B3LYP run on niobium pentaiodide in P-1 (remark: it relaxed far from the starting structure) finished: volume per atom = 148 A^3/atom; vs experiment: volume 37.95 Å³/atom (diffraction)